DFT results

According to r²SCAN, Ta<sub>6</sub>Bi<sub>6</sub>SrBa<sub>2</sub>O<sub>27</sub> (No. 71) has a r2SCAN gap without the coupling of 2.64 eV. According to r²SCAN, PbRb<sub>3</sub>F<sub>7</sub> (No. 8) has a r2SCAN gap without the coupling of 3.53 eV. At the r²SCAN level, LiHI3 (P-1) shows a r2SCAN gap without the coupling of 1.89 eV. According to r²SCAN, LaGeSbO6 (P312) has a r2SCAN gap without the coupling of 4.45 eV. According to r²SCAN, C16H17NO4S2 (P-1) has a r2SCAN gap without the coupling of 2.37 eV. At the r²SCAN level, Ir<sub>2</sub>ZnS<sub>4</sub> (No. 227) shows a r2SCAN gap without the coupling of 1.26 eV. According to r²SCAN, GeS<sub>2</sub> (No. 122) has a r2SCAN gap without the coupling of 2.97 eV. Experiment gives GeS2 (amorphous) an optical gap of 3.07 eV (298 K, Tauc gap). According to r²SCAN, MoW<sub>3</sub>S<sub>8</sub> (No. 187) has a r2SCAN gap without the coupling of 0.95 eV. When Mo0.25W0.75S2 (alloy, P63/mmc) is measured, the optical gap is 1.9 eV (1 layer, reflectance contrast at room temperature). According to r²SCAN, SbAsTe3 (Pnma) has a r2SCAN gap without the coupling of 0.51 eV. At the r²SCAN level, Ta<sub>2</sub>CeSr<sub>2</sub>N<sub>6</sub> (No. 139) shows a r2SCAN gap without the coupling of 1.15 eV. According to r²SCAN, SnGeSiO<sub>6</sub> (No. 149) has a r2SCAN gap without the coupling of 3.07 eV. According to r²SCAN, ternary skutterudite Ge3Ir2S3 (R-3) has a r2SCAN gap without the coupling of 1.19 eV. At the r²SCAN level, InNaK<sub>2</sub>P<sub>2</sub> (No. 72) shows a r2SCAN gap without the coupling of 1.65 eV. According to r²SCAN, chalcopyrite ZnGeAs2 (I-42d) has a r2SCAN gap without the coupling of 0.60 eV. As measured, it has a band gap of 1.15 eV (chalcopyrite, 300 K). According to r²SCAN, Bi<sub>2</sub>Au<sub>2</sub>Na<sub>3</sub>K (No. 6) has a r2SCAN gap without the coupling of 0.59 eV. According to r²SCAN, SnPb<sub>3</sub>Te<sub>4</sub> (No. 221) has a r2SCAN gap without the coupling of 0.23 eV. According to r²SCAN, Nb<sub>7</sub>LaO<sub>19</sub> (No. 150) has a r2SCAN gap without the coupling of 2.64 eV. At the r²SCAN level, Zn<sub>3</sub>Sb<sub>4</sub>O<sub>6</sub>F<sub>6</sub> (No. 217) shows a r2SCAN gap without the coupling of 3.53 eV.